Computed values

Sr4ZnS5 (I4/mmm) was studied in SevenNet-l3i5+D3(BJ) (machine-learned potential) (remark: without LO-TO splitting), where its highest zone-center phonon frequency equals 373 cm⁻¹.

CdSbTe2Cl (C2/m) was studied in MACE-MPA-0 (machine-learned potential) (remark: without LO-TO splitting), where its highest zone-center phonon frequency equals 188 cm⁻¹.

CsNaHgSe2 (I-4m2) (on the lattice of CsNaHgTe2) was studied in HSE (remark: without LO-TO splitting), where its highest zone-center phonon frequency equals 203 cm⁻¹.

Within rVV10, InAlTe3 (P2_1/m) (strained +1.2% in shear between [010] and [001]) (remark: without LO-TO splitting) is found to have a highest zone-center phonon frequency of 370 cm⁻¹.

Within AM05, TaCr2Mn (F-43m) (+2.4% equibiaxial strain in (111)) (remark: without LO-TO splitting) is found to have a highest zone-center phonon frequency of 281 cm⁻¹.

Ga3PN2 (Cmc2_1) (in the Ga3AsN2 lattice) was studied in GGA-PBEsol (remark: without LO-TO splitting), where its highest zone-center phonon frequency equals 577 cm⁻¹.

chalcopyrite zinc tin phosphide (I-42d) ([001] axis strained uniaxially by +1.6%) was studied in HSE (remark: without LO-TO splitting), where its highest zone-center phonon frequency equals 358 cm⁻¹.

InGa2P3 (I-4m2) was studied in GFN1-xTB (tight binding) (remark: without LO-TO splitting), where its highest zone-center phonon frequency equals 348 cm⁻¹.

A sheet of chromium diselenide was studied in PET-OMat-S (machine-learned potential) (remark: not the ground state; without LO-TO splitting), where its highest zone-center phonon frequency equals 252 cm⁻¹.

BeCN2 (I-42d) (at 3 GPa) was studied in GGA-PBEsol (remark: without LO-TO splitting), where its highest zone-center phonon frequency equals 2183 cm⁻¹.

Rh3Zn2Sb (P-3m1) (+1% uniaxial strain along [11-20]) was studied in r²SCAN (remark: without LO-TO splitting), where its highest zone-center phonon frequency equals 203 cm⁻¹.

Within r2SCAN+U, NaVSi2O6 (C2/c) (remark: without LO-TO splitting) is found to have a highest zone-center phonon frequency of 1045 cm⁻¹. Experimentally, it has a highest zone-centre phonon of 1042 cm⁻¹ (powder, 295 K, Raman scattering).

Within EAM (force field), AlTi5 (P-6m2) (P = 10 GPa) (remark: without LO-TO splitting) is found to have a highest zone-center phonon frequency of 339 cm⁻¹.

VSi2O6 (C2/c) was studied in r2SCAN+U (remark: has imaginary modes; without LO-TO splitting), where its highest zone-center phonon frequency equals 1138 cm⁻¹.

Within r²SCAN, CaTiPt2Sn (I-4m2) (remark: without LO-TO splitting) is found to have a highest zone-center phonon frequency of 240 cm⁻¹.

Within r²SCAN, NiAu4Li (P4/mmm) (remark: without LO-TO splitting) is found to have a highest zone-center phonon frequency of 371 cm⁻¹.

Ta3Mo3Al2C4 (P3m1) was studied in PET-MAD-S 1.6 (machine-learned potential) (remark: without LO-TO splitting), where its highest zone-center phonon frequency equals 587 cm⁻¹.

Sr2CdO3 (I4/mmm) (at 8 GPa) was studied in r²SCAN (remark: without LO-TO splitting), where its highest zone-center phonon frequency equals 518 cm⁻¹.

Within SevenNet-l3i5 (machine-learned potential), RbKNaSb (P6_3mc) (remark: without LO-TO splitting) is found to have a highest zone-center phonon frequency of 138 cm⁻¹.

Ti6CoPd (Pm-3) was studied in GGA-PBEsol (remark: without LO-TO splitting), where its highest zone-center phonon frequency equals 298 cm⁻¹.

Within SevenNet-0 (machine-learned potential), CsGeF3 (R3c) (remark: without LO-TO splitting) is found to have a highest zone-center phonon frequency of 433 cm⁻¹.

Na2Zn2SiS5 (P2_1) was studied in r²SCAN (remark: without LO-TO splitting), where its highest zone-center phonon frequency equals 546 cm⁻¹.

Tl2SiSe3 (P-1) (-2.4% biaxial strain in the (001) plane, other dimensions held) was studied in r²SCAN (remark: without LO-TO splitting), where its highest zone-center phonon frequency equals 458 cm⁻¹.

K2SiGeH6 (Pm) was studied in MACE-MPA-0+D3(BJ) (machine-learned potential) (remark: without LO-TO splitting), where its highest zone-center phonon frequency equals 1865 cm⁻¹.

LaLu3Se4F4 (Imm2) was studied in GGA-PBEsol (remark: without LO-TO splitting), where its highest zone-center phonon frequency equals 379 cm⁻¹.

Within AM05, Ta2WIr (Fm-3m) (remark: without LO-TO splitting) is found to have a highest zone-center phonon frequency of 187 cm⁻¹.

Ni5Au3 (Cmmm) was studied in SevenNet-0 (machine-learned potential) (remark: without LO-TO splitting), where its highest zone-center phonon frequency equals 201 cm⁻¹.

SrMgAl4 (F-43m) was studied in GGA-PBEsol (remark: without LO-TO splitting), where its highest zone-center phonon frequency equals 343 cm⁻¹.

Ba2PtHfO6 (Fm-3m) was studied in r²SCAN (remark: without LO-TO splitting), where its highest zone-center phonon frequency equals 787 cm⁻¹.

orthorhombic lanthanum indate was studied in r²SCAN (remark: without LO-TO splitting), where its highest zone-center phonon frequency equals 611 cm⁻¹.

CaNi2Zn2 (I4/mmm) was studied in r²SCAN (remark: without LO-TO splitting), where its highest zone-center phonon frequency equals 250 cm⁻¹.

GeAsSe (Pnna) was studied in r2SCAN+rVV10 (remark: without LO-TO splitting), where its highest zone-center phonon frequency equals 323 cm⁻¹.